DFT results

compound & space group & system & method & remark & result & experiment \\
\hline
hcp Sc & P63/mmc & - & DFT-r2SCAN & - & phonon-limited basal-plane resistivity at 300 K 84.05 micro-ohm cm; phonon-limited electrical resistivity ρ_c at 300 K 34.82 micro-ohm cm; electron-phonon coupling parameter 0.630; electronic mean free path ℓ at 300 K 1.883 nm & resistivity = 64.2 μΩ cm (α, hcp (A3), in the basal plane, 298 K), resistivity = 26.9 μΩ cm (along c, 295 K, handbook value) \\
WMoIrAg & #25 & - & DFT-PBE & - & density of states within about 0.2 eV of the Fermi energy 0.709 states/eV per atom; average Fermi velocity 3.840 10⁵ m/s & - \\
RbNaAu2 & I4/mcm & - & DFT-HSE06 & - & theoretical bandgap energy 0.59 eV & - \\
TaVSi & #156 & - & DFT-r2SCAN & - & lowest zone-center optical phonon frequency (negative if imaginary) 154.8 cm-1 & - \\
Sc3TiS4 & #221 & - & DFT-r2SCAN & - & theoretical bandgap energy 0.00 eV & - \\
CaFe2O5 & #59 & double counting: following, kelvin: 600 & PBEsol+DMFT at 600 K & - & magnetic-ion character at the poorer band edge in DMFT, set to 0 if gapless or if a wide band determines the gap 44 % & - \\
YCI & #12 & - & r2SCAN+rVV10 & - & density 5.13 g/cm³; E_compound − E_competing phases -16 meV atom⁻¹; atomization energy per atom 5.55 eV atom⁻¹; density of states at the Fermi level 0.33 per eV per atom & - \\
LuTiTaO6 & #143 & - & DFT-HSE06 & - & E_form -3.28 eV atom⁻¹ & - \\
IrS2 & Pbcn & - & DFT-r2SCAN & - & V/N 16.7 Å³/atom & IrS2 (Pnma): volume = 16.54 Å³/atom (diffraction) \\
L21 ScPd2In & - & - & DFT-r2SCAN & - & V/N 17.4 Å³/atom & - \\
NiSe2 & #205 & - & DFT-PBEsol & - & density of states within about 0.4 eV of the Fermi energy 0.611 states/eV per atom; shear modulus (VRH average) 48.26 GPa; E_Hill 126.5 GPa; second-order elastic constant C11 180.2 GPa; second-order elastic constant C12 76.46 GPa; second-order elastic constant C44 46.00 GPa & - \\
3R-MoS2 & - & 2D sheet, number of layers: 1 & PBE+D3(BJ) & - & cleavage energy 0.53 J/m^2 & - \\
CsRhPtAs2 & #119 & - & DFT-r2SCAN & - & V/N 25.0 Å³/atom & - \\
Na3AlBi2 & #72 & - & r2SCAN+rVV10 & - & ε(0) 19.1 & - \\
CeHf2O6 & #29 & - & DFT-r2SCAN & without LO-TO splitting & highest phonon wavenumber at q = 0 (without LO–TO splitting) 779 cm-1 & - \\
L12 LuAl3 & - & - & PET-OMat-S (machine-learned potential) & - & V/N 18.6 Å³/atom & - \\
KAlO2 & P41212 & gap: HSE06, wavelength: 589, thickness: 500 & r2SCAN+rVV10 with independent particles and HSE06's gap & - & polarization-dependent absorption edge shift 0.12 eV; α at λ = 589 nm 0.00 per μm; independent-particle electronic dielectric constant 2.51; Abbe value 62.3 & - \\
TiO2 & Pnma & (001) surface, 9.0 Å film & DFT-PBE & - & surface ionisation energy 6.61 eV & TiO2 (P42/mnm): surface ionisation energy = 7.36 eV (single crystal, (001) face, photoelectron spectroscopy) \\
LiNO3 & #167 & - & DFT-PBEsol & - & density 2.424 g/cm³; mean NN distance 1.435 angstrom; lattice constant a 4.688 angstrom; c 14.89 angstrom; mean interatomic distance between lithium and its 6 nearest neighbouring atoms 2.132 angstrom & density = 2.38 g/cm³ (given as specific gravity), a = 4.68, c = 15.23 Å (G0_1 type) \\
LiMgNiIn & #216 & - & DFT-r2SCAN & - & density 5.47 g/cm³; E_compound − E_competing phases -5 meV atom⁻¹; atomization energy per atom 2.85 eV atom⁻¹; density of states at the Fermi level 0.39 per eV per atom & - \\
YRhSi & Pnma & - & DFT-r2SCAN & - & V/N 18.0 Å³/atom & - \\
AlBP2 & #160 & uniaxial [11-20] strain of +1% & DFT-PBEsol & - & energy difference ΔE with respect to the unstrained lattice 0.792 meV atom⁻¹; tension-positive uniaxial stress 1.707 GPa & - \\
ordered Ge0.5Si0.5C & #115 & - & GFN1-xTB (tight binding) & - & theoretical smallest direct gap 3.143 eV & - \\
Ni3O2 & #166 & - & DFT-PBE & - & density of states within about 0.2 eV of the Fermi energy 0.962 states/eV per atom & - \\